DFT results

Task: estimate the r²SCAN result for BaGeB2S6 (P1, No. 1).
Answer: static dielectric constant ε_0 10.4

Q: What does r2SCAN+rVV10 give for C14H32MgN10O16 (P-1, No. 2)?
A: The minimum O–H interatomic distance is 0.97 Å, the minimum N–H interatomic distance is 1.01 Å, the minimum C–H interatomic distance is 1.09 Å, the minimum C–O interatomic distance is 1.23 Å, the minimum O–N interatomic distance is 1.27 Å and the minimum C–N interatomic distance is 1.32 Å.

Task: estimate the CAM-B3LYP result for In2ZnMgAs2Se2 (Pm, No. 6).
Answer: theoretical E_gap 3.56 eV

Q: What does r²SCAN give for Li2Ta3N5 (C2/m)?
A: The ρ is 10.49 g/cm3, the ΔE vs. competing phases is 20 meV per atom, the cohesive energy is 6.39 eV per atom and the DOS at E_F is 0.15 per eV per atom.

Task: estimate the HSE result for SnTi3O8 (Immm, No. 71).
Answer: volume per atom 10.7 Å^3/atom

Q: What does r2SCAN+rVV10 with HSE06 band edges give for lead telluride (111) (Fm-3m) grown on indium phosphide (111)A (F-43m), coincidence cell 3?
A: The hole barrier from PbTe into InP is 0.177 eV and the electron barrier from InP into PbTe is -0.820 eV.

Task: estimate the r²SCAN result for MnCu4Si2S7 (C2, No. 5) (absolute temperature 600 K).
Answer: κ_L along a in a single 100 nm grain 1.4 W m-1 K-1, b-axis κ_ph within one 100 nm crystallite 1.2 W m-1 K-1 and c-axis lattice thermal conductivity of a single 100 nm grain 1.3 W m-1 K-1

Task: estimate the HSE result for Zn migration by the interstitial mechanism in BAs (zinc-blende, charge 0) (remark: In r2SCAN a form with the displaced host atom further from the guest, or the host further rearranged, lies up to 0.3 eV below the lowest compact form; this method missed its lab check).
Answer: energy barrier for migration in three dimensions 0.73 eV

Q: What does r²SCAN give for TiHfCSe (P-3m1, No. 164)?
A: The average interband ε₂ between 800 and 2500 nm is 33.

Q: What does r²SCAN give for ZnTa4Si (I422, No. 97)?
A: The ⟨V_Bader⟩(Ta) is 16.5 Å³, the ⟨V_Bader⟩(Zn) is 14.4 Å³ and the ⟨V_Bader⟩(Si) is 16.9 Å³.

Q: What does r²SCAN give for Lu2N (I41/amd, No. 141)?
A: The formation energy is -1.26 eV per atom.

Q: What does r²SCAN give for Hf5Ru6Sn (Immm)?
A: The tin 5p occupation number per atom is 2.7 and the E_F-referenced center of mass of the occupied Sn 5p partial DOS is -4.30 eV.

Q: What does r²SCAN give for SnRhCrO6 (P42nm, No. 102)?
A: The volume per atom is 10.7 Å^3/atom.

Q: What does r²SCAN give for Cu2GeO3 (Imm2, No. 44)?
A: The formation energy is -0.97 eV per atom.

Task: estimate the r2SCAN+DMFT at 600 K with a fixed double counting result for Ga5Mn2Sc (I4/mmm, No. 139).
Answer: DMFT-calculated visible light transmission (VLT) through a 10 nm metal layer 15 %, energy gap of the paramagnetic phase in the DMFT optical-response calculation 0.0 eV, optical spectral weight ratio SW_DMFT/SW_band (0.5 eV cutoff) 78 %, α_DMFT(λ = 5000 nm) 24.7 per μm, reflectivity at 5000 nm (DMFT) 82 % and share of incident solar energy absorbed by a flat surface in DMFT 37.8 %

Q: What does HSE06+BSE give for CaSrF4 (R-3m, No. 166)?
A: The binding energy of the lowest zero-momentum exciton is 1.249 eV, the optical gap (lowest bright exciton) is 7.971 eV and the 589 nm refractive index with excitonic contributions included is 1.531.

Task: estimate the GGA-PBEsol result for La2Zr2O5Te2 (I4/mmm).
Answer: electron band mass 0.73 m_e

Task: estimate the r2SCAN+rVV10 result for PuCe2K2S6 (C2/m, No. 12).
Answer: saturation magnetization 0.22 T and spin polarisation at the Fermi level 100 %

Q: What does r2SCAN+rVV10 give for Sn3CaCs4Cl12 (Im-3m, No. 229)?
A: The VB1–VB2 splitting is 1.64 eV.

Q: What does HSE give for K3Na2LiAsP17 (P1)?
A: The formation energy is -0.35 eV per atom.

Q: What does r²SCAN give for Zn3MgO4 (Pm, No. 6) (under uniaxial strain of +1.5% in the [001] direction, other dimensions fixed)?
A: The theoretical E_gap is 1.75 eV.
In experiments on Mg0.25Zn0.75O (alloy, wurtzite, P63mc), the band gap is 3.8 eV (film, 300 K, optical absorption).

Task: estimate the HSE result for FeF3 (R-3, No. 148).
Answer: theoretical minimum direct band gap 5.18 eV

Q: What does HSE give for the (101) surface of LaZnSbO (P4/nmm) (ending in Sb over ZnO, from the bulk band edges)?
A: The surface electron affinity χ is 3.84 eV.

Q: What does r2SCAN+rVV10 give for GdPoAt (Pmmn)?
A: The astatine 6p occupation number per atom is 5.2 and the VBM-referenced center of mass of the occupied At 6p partial DOS is -2.09 eV.

Q: What does r²SCAN give for Pd3Mg (P63/mmc, No. 194)?
A: The ρ is 9.348 g/cm3, the ⟨d_NN⟩ is 2.774 Å, the unit-cell parameter a is 5.588 Å, the c-axis lattice parameter is 4.514 Å and the ⟨d_NN⟩ (Mg site, 12-fold coordination) is 2.784 Å.

Task: estimate the r2SCAN with HSE06 band edges result for the strontium self-interstitial (Sr_i) in La2SrO4 (Fd-3m, No. 227) (growth conditions giving the lowest defect formation energy) (remark: further charges may be stable).
Answer: formation energy for E_F in the middle of the band gap -1.34 eV

Q: What does r²SCAN give for InRh4Nb3 (Pmma, No. 51)?
A: The minimum Nb–Rh interatomic distance is 2.72 Å and the minimum Rh–In interatomic distance is 2.78 Å.

Task: estimate the r²SCAN result for Sc2GeSe (R-3m, No. 166).
Answer: a-axis thermal pressure coefficient at 300 K 2.7 MPa/K, thermal pressure coefficient along the b axis at 300 K 2.7 MPa/K and compressive thermal stress along c per unit temperature rise in a fixed cell at 300 K 2.9 MPa/K

Task: estimate the r2SCAN+rVV10 result for C14H8Cl4N2OS (P-1).
Answer: formation energy -0.05 eV per atom

Q: What does r²SCAN give for the (101) perovskite-type TiAgO2F surface?
A: The surface energy γ is 0.43 J m⁻².

Task: estimate the r2SCAN+SOC result for NbWC2 (Pmm2, No. 25).
Answer: volume per atom 11.0 Å^3/atom

Q: What does HSE give for Cl on O's site in Pr2(HPO3)3·H2O (P21/c) (site 4e at 0.34 0.12 0.8) (remark: 4f levels left out)?
A: The (+/−) transition level above the valence band is 4.81 eV and the (+/−) transition level below the conduction band is 2.62 eV.